First-principles data

At the r2SCAN level, orthorhombic IrOs2O6(100) [Pbcn] shows an E_surf of 1.74 J m⁻².
According to r2SCAN, orthorhombic Sc2ZrAu4Zn2 [Amm2] has a spectral width of the indefinite-permittivity range of 0.00 eV and a mean imaginary part of the interband dielectric function from 800 to 2500 nm of 34.
According to r2SCAN, Hf2IrB2 [P4/mbm] has a principal component of the electric field gradient at the boron site of -0.40 ×10²¹ V/m².
At the HSE06 level, Sr2MgSbO6 [Fm-3m] shows a magnitude of the largest O magnetic moment within atomic spheres of 0.17 μ_B.
At the r²SCAN+D3(BJ)-ATM level, cubic YZrZn2 [Fm-3m] shows a formation energy per atom of -0.28 eV atom⁻¹.
According to r2SCAN, orthorhombic MnCo3Ga2(001) [Cmmm] (terminated by half a plane of MnGa2 over 3 Co) has a workfunction of 4.18 eV.
At the HSE06 level, a Ta atom occupying a Mo lattice site adjacent to a P atom occupying a S lattice site (Ta_Mo–P_S) in molybdenite (molybdenum disulphide) [P63/mmc] shows an association energy for (P_S-Ta_Mo)⁻² from P_S⁻¹ + Ta_Mo⁻¹ (> 0 is attractive) of -0.77 eV.
According to r²SCAN+rVV10, orthorhombic Zn(NH2)F [P212121] has a total magnetic moment per atom of 0.00 μ_B/atom.
According to r2SCAN, rhombohedral Sc3GaO6 [R-3] has a Δa/a (%) per 1% ΔV/V of 0.31 and a Δc/c0 in percent at a ΔV/V0 of 1% of 0.38.
At the PBEsol level, tetragonal Cu2AlBSe4 [I-4] shows an elastic stiffness c13 of 70.01 GPa, an elastic stiffness c33 of 121.7 GPa, an elastic stiffness c44 of 49.66 GPa, a VRH Poisson's ratio of 0.306, a polycrystalline longitudinal elastic wave velocity vl of 5.082 km/s and an aggregate shear-wave velocity VS of 2.684 km/s.
At the r2SCAN level, a Ti3Pt/GaSb(110) Schottky junction shows an interface energy per unit area of 0.41 J m⁻².
According to HSE06, Gd2Hf2O7 [Fd-3m] has a computed band gap of 5.00 eV.
At the r2SCAN level, hexagonal Mg6PdSb2 [P-62m] shows an orbital-resolved DOS at EF for Pd 4d (eV⁻¹ per Pd atom) of 0.064, an orbital-resolved DOS at EF for Sb 5s (eV⁻¹ per Sb atom) of 0.018 and an orbital-resolved DOS at EF for Sb 5p (eV⁻¹ per Sb atom) of 0.64.
At the LDA level, a N atom occupying an O lattice site (N_O) (next to 2 Sb and 1 Sc) in monoclinic ScSbO4 [C2/c] (1/16 substitution) shows a computed E_LUMO − E_HOMO of 0.705 eV.
According to r2SCAN, tetragonal Ir2ZnIn [P4/mmm] has a CIE L* of 76, a CIE a* of -2, a b* of 3 and a CIELAB chroma of 4.
According to r²SCAN + SOC, inverse perovskite Ba3GeO [Pnma] (remark: The undoped crystal's own electrons and holes change the coefficient by 10 μV/K or more up to 10¹⁹ per cm³ at 600 K and up to 10²⁰ at 900 K, and the second set's often at heavier doping and lower temperature too. Those values hang on the gap, and on giving electrons and holes the same relaxation time. r2SCAN usually makes a gap too narrow. HSE06 gives these bands a gap of 0.57 eV) has an intrinsic electrical conductivity divided by the relaxation time at 300 K of 0.00040 ×10¹⁸ per Ω m s, an intrinsic electrical conductivity divided by the relaxation time at 600 K of 0.086 ×10¹⁸ per Ω m s and an intrinsic electrical conductivity divided by the relaxation time at 900 K of 0.67 ×10¹⁸ per Ω m s.
At the r2SCAN level, rhombohedral Gd2CCl [R-3m] shows a bulk modulus B of 73 GPa.
According to PBEsol, tetragonal YAu2Al2 [I4/mmm] has a V/N of 19.3 A^3/atom.
At the r²SCAN+rVV10 with HSE06 band edges level, the trigonal NiTe2(0001)/hexagonal WSe2(0001) contact (remark: this method failed a lab check: a barrier's change between two metals on one substrate) shows an n-type barrier height of 0.88 eV and a p-type barrier height of 0.53 eV.
At the MACE-MPA-0 (machine-learned potential) level, a neutral In-on-As antisite defect (In_As) (site 2 of 3) in monoclinic In7As3Sb4 [Cm] (42-site supercell, all Δμ = 0 relative to the elemental phases) shows a defect formation energy of 1.08 eV.
At the r2SCAN level, tetragonal CsRh2As2(101) [I4/mmm] (11.5 Å thin film) shows a D(E) averaged from about 0.2 eV below to about 0.2 eV above EF of 0.448 states/eV per atom.
At the HSE06 level, InGa3Al2N4P2 [C2] (remark: doubtful: it includes the strain energy of another functional's geometry) shows an enthalpy of mixing ΔH_mix from the Imm2 end members Ga2AlN2P and In2AlN2P of 10.13 meV/atom.
According to r2SCAN, Ho3Ni6Al2 [Im-3m] has a V/N of 15.6 A^3/atom. Experimentally, it has a volume of 15.96 Å³/atom (diffraction).
According to r2SCAN, tetragonal Zn2SnSiP4 [I-4] has a largest linear electro-optic coefficient of 2.73 pm/V, a maximum n³r of 86.1 pm/V and a maximum n³r/ε with ε along the applied field of 7.10 pm/V.